Measured properties

- Cs3NdMo3O12 (Pnma, Z = 4, diffraction): unit cell volume (experimental) 1510 Å³
- Ho2AlSi2 (Immm, Z = 2, single crystal, single-crystal X-ray diffraction): unit cell volume (experimental) 198 Å³
- K2AgF4 (Cmce, Z = 4, 200 K, diffraction): unit cell volume (experimental) 503 Å³
- KTe (P-62m, 12 atoms per cell, diffraction): unit cell volume (experimental) 524 Å³
- CdHg4C6S6Br4N6 (Fmm2, Z = 4, diffraction): unit cell volume (experimental) 2620 Å³
- CeCr2B6 (Immm, Z = 2, diffraction): unit cell volume (experimental) 169 Å³
- Ni3Pb2S2 (shandite, R-3m, hexagonal axes, 21 atoms per cell): unit cell volume (experimental) 368 Å³
- Li6WN4 (fluorite-derived, P42/nmc, 22 atoms per cell): unit cell volume (experimental) 220 Å³
- PbO2 (rutile, P42/mnm, 6 atoms per cell): unit cell volume (experimental) 83 Å³
- LiZr2P3O12 (P21/c, Z = 4, diffraction): unit cell volume (experimental) 975 Å³
- W (β, Pm-3n, 8 atoms per cell): unit cell volume (experimental) 129 Å³
- BaYb2NiO5 (Immm, 18 atoms per cell, diffraction): unit cell volume (experimental) 236 Å³
- Ba3Ho2O5Cl2 (I4/mmm, 24 atoms per cell, single crystal, 200 K, single-crystal X-ray diffraction): unit cell volume (experimental) 478 Å³
- Ba2V4Te3O18 (C2/c, 108 atoms per cell, 293 K, diffraction): unit cell volume (experimental) 1630 Å³
- V3B2 (P4/mbm, 10 atoms per cell): unit cell volume (experimental) 100 Å³
- Ce3GaN (Pm-3m, Z = 1, X-ray powder diffraction): unit cell volume (experimental) 124 Å³
- Ti3Mg2O8 (ordered spinel, P4332, Z = 4, X-ray diffraction): unit cell volume (experimental) 591 Å³
- SbRh2 (Pnma, 12 atoms per cell, diffraction): unit cell volume (experimental) 191 Å³
- EuS (Fm-3m, 8 atoms per cell, diffraction): unit cell volume (experimental) 213 Å³
- HoOF (rhombohedral, R-3m, 18 atoms per cell, hexagonal axes): unit cell volume (experimental) 237 Å³
- CaMn7O12 (R-3, hexagonal axes, Z = 3, diffraction): unit cell volume (experimental) 599 Å³
- Y2Mo2O7 (Fd-3m, Z = 8, diffraction): unit cell volume (experimental) 1070 Å³
- C9H20Br4ClN (I-4, Z = 2, 123 K, diffraction): unit cell volume (experimental) 786 Å³
- Ba2CdOsO6 (Fm-3m, Z = 4, powder, 295 K, X-ray diffraction): unit cell volume (experimental) 576 Å³
- Mg2Si (cubic, Fm-3m, Z = 4, powder, mechanically alloyed): unit cell volume (experimental) 257 Å³
- EuMnSbF (P4/nmm, Z = 2, 293 K, diffraction): unit cell volume (experimental) 175 Å³
- HfIr3 (Pm-3m, 4 atoms per cell): unit cell volume (experimental) 61 Å³
- Hg3Te2Br2 (I213, Z = 4, diffraction): unit cell volume (experimental) 868 Å³
- CoGe1.5Se1.5 (alloy, rhombohedral, R-3, hexagonal axes, 96 atoms per cell, hexagonal setting): unit cell volume (experimental) 1720 Å³
- ZnP4H32C4N2O20 (P-1, Z = 1, 173 K, diffraction): unit cell volume (experimental) 550 Å³
- Ca2Nb2O7 (Pna21, 88 atoms per cell, 293 K, diffraction): unit cell volume (experimental) 1120 Å³
- Sr5Sn3 (I4/mcm, Z = 4, single crystal, single-crystal X-ray diffraction): unit cell volume (experimental) 1170 Å³